{"compound": "orthorhombic Ba2 C2 F3 Gd1 O6", "space_group": "Pbcn", "method": "DFT (r2SCAN)", "hole mass along the a-axis [m0]": 9.8, "m*h,∥c [m0]": 32}
{"compound": "tetragonal Li1 P1 Se4 Zn1", "space_group": "I-4", "method": "r²SCAN+rVV10", "hole effective mass in the ab plane [m0]": 0.82, "m*h,∥c [m0]": 1.1}
{"compound": "monoclinic rubidium tellurite (Rb2TeO3)", "space_group": "C2/m", "method": "DFT (r2SCAN)", "mh* (15° from c*) [m0]": 3.2, "hole effective mass at 15 degrees from the crystallographic a direction [m0]": 8.0, "b-axis hole mass mh,b [m0]": 16}
{"compound": "tetragonal N2 Sc1 Y1", "space_group": "P4/mmm", "method": "DFT (r2SCAN)", "hole effective mass in the ab plane [m0]": 0.51, "m*h,∥c [m0]": 0.42}
{"compound": "monoclinic Au1 Br5 Tl2", "space_group": "C2/m", "method": "r²SCAN+rVV10", "b-axis hole mass mh,b [m0]": 1.2, "hole effective mass at 12 degrees from the crystallographic a direction [m0]": 1.4, "mh* (12° from c*) [m0]": 2.3}
{"compound": "tetragonal Br4 Cs2 S1", "space_group": "I4/mmm", "method": "r²SCAN+rVV10", "hole effective mass in the ab plane [m0]": 10}
{"compound": "Na5CuO4", "space_group": "P4/nmm", "method": "DFT (r2SCAN)", "hole effective mass in the ab plane [m0]": 2.0, "m*h,∥c [m0]": 7.5}
{"compound": "RbCeSeS", "space_group": "R3m", "method": "r²SCAN+rVV10", "hole effective mass in the ab plane [m0]": 28}
{"compound": "trigonal F6 Mn1 Ni1 Zn1", "space_group": "P-31c", "method": "r²SCAN+U", "hole effective mass in the ab plane [m0]": 5.3, "m*h,∥c [m0]": 3.7}
{"compound": "monoclinic Br5 Cs1 Li1 Sc1", "space_group": "C2/c", "method": "r²SCAN+rVV10", "b-axis hole mass mh,b [m0]": 4.9, "hole effective mass at 2 degrees from the crystallographic a direction [m0]": 5.0, "mh* (2° from c*) [m0]": 13}
{"compound": "triclinic C9H5N", "space_group": "P-1", "method": "r²SCAN+rVV10", "hole effective mass at 13° from the c axis [m0]": 2.4, "hole effective mass along a direction 37° from [111] [m0]": 8.1, "hole effective mass along a direction 17° from [1−10] [m0]": 14}
{"compound": "DyCrO3", "space_group": "Pnma", "method": "r²SCAN+U", "hole mass along the a-axis [m0]": 3.3, "m*h,∥c [m0]": 3.9, "b-axis hole mass mh,b [m0]": 4.2}
{"compound": "tetragonal Al1 Cs1 H8 N4", "space_group": "P4/n", "method": "r²SCAN+rVV10", "hole effective mass in the ab plane [m0]": 14, "m*h,∥c [m0]": 3.4}
{"compound": "chalcopyrite CuGaTe2", "space_group": "I-42d", "method": "r²SCAN+rVV10", "hole effective mass in the ab plane [m0]": 0.43, "m*h,∥c [m0]": 0.42, "observed": "CuGaTe2 (I-42d): hole mass = 0.65 m_e (powder, doped, 300 K, density-of-states mass from measured Seebeck and Hall data)"}
{"compound": "monoclinic Ce2 Cs3 S6 Sc1", "space_group": "C2/m", "method": "r²SCAN+rVV10", "b-axis hole mass mh,b [m0]": 36, "hole mass along the a-axis [m0]": 36}
{"compound": "monoclinic C12H12N2O2S2", "space_group": "P2_1/c", "method": "r²SCAN+rVV10", "b-axis hole mass mh,b [m0]": 2.4, "m*h,∥c [m0]": 4.6}